Crystal, Space group, Functional, Remark, Formation energy [eV per atom], measured
CaIn2S4, Fd-3m, SevenNet-0+D3(BJ) (machine-learned potential), -, -1.1, -
Ba2Cl2Cu3O4, I4/mmm, r2SCAN+U, -, -1.8, -
GeIr, R-3m, r2SCAN+SOC, -, -0.1, GeIr (Pnma): formation enthalpy -66.2 kJ/mol (by direct synthesis calorimetry)
AgAlGeS4, C2, PET-OMAD-S (machine-learned potential), -, -0.5, -
V2ZnSn2, I4/mmm, r2SCAN meta-GGA, -, 0.0, -
NbReSTe3, P3m1, optB88-vdW, doubtful: it includes the strain energy of another functional's geometry, -0.2, -
BiGa2S4, P4/nnc, r2SCAN meta-GGA, -, -0.7, -
Pt4GaSi, P4/mmm, r2SCAN meta-GGA, -, -0.7, -
C32H34N2O2Se2, P-1, MS0, doubtful: it includes the strain energy of another functional's geometry, -0.2, -
BaIr4Se8, C2/m, r2SCAN meta-GGA, -, -0.7, -
vacancy-ordered double perovskite Br6Rb2Te, Fm-3m, HSEsol, -, -1.1, -
Ba24Sr5, Cm, r2SCAN meta-GGA, -, 0.0, -
IrNi5, Cmmm, PET-OMat-S (machine-learned potential), -, 0.0, -
VZn2, I4/mmm, r2SCAN meta-GGA, -, -0.1, -
C14H10N4O4, P-1, rVV10, -, -0.3, -
CoGaNbS5, P-3m1, r2SCAN+rVV10, -, -0.8, -
MnO6RuSr2, I4/m, r2SCAN+U, -, -2.4, -
Au2KP2, I4/mmm, r2SCAN meta-GGA, -, -0.2, -
MnSb2Sc3Zr3, P-62m, r2SCAN meta-GGA, -, -0.6, -
CrLiS3Ta, Cm, r2SCAN+rVV10, -, -1.2, -
CuTeY4, Pnma, r2SCAN meta-GGA, -, -0.6, -
ClGdO4Se, C2/m, r2SCAN meta-GGA, -, -1.9, -
BiRh3S6, R-3m, r2SCAN+rVV10, -, -0.4, -
Bi2PTi6, P-62m, HSE06 hybrid DFT, doubtful: it includes the strain energy of another functional's geometry, -0.6, -
AgNi3PdSn, R3m, GGA-PBEsol, -, 0.0, -
MnO6PtSn, P42nm, r2SCAN+U, -, -1.5, -
MgZn2Hg3Se4Te2, Cm, GGA-PBEsol, -, -0.5, -
CuMoNi2, I4/mmm, GGA-PBEsol, -, 0.1, -
defect chalcopyrite ZnGa2Se4, I-4, r2SCAN+rVV10, -, -0.8, -
CsNa2Be6(BO3)5, C2, r2SCAN meta-GGA, -, -2.7, -
Ba2GdInTe5, Cmc21, revPBE, -, -1.3, -
CCs2O3, P21/c, "BEEF-vdW, with its ensemble's spread", -, -1.8, formation enthalpy -1148 kJ/mol (298 K)